MS-PBEl predicts that LaYGeN2O2 (space group P3m1) has a cell volume per atom of 17 Å³ per atom.
GFN1-xTB (tight binding) predicts that ordered Ga₀.₅Al₀.₅As (space group Pmc2₁) has a cell volume per atom of 23 Å³ per atom.
r2SCAN gives RbPtF₆ (space group P1̄) a cell volume per atom of 16 Å³ per atom.
Experiment gives Rb2S (Fm-3m) a volume of 37.31 Å³/atom (diffraction). r²SCAN+rVV10 gives antifluorite Rb2S (space group Fm-3m) a cell volume per atom of 38 Å³ per atom.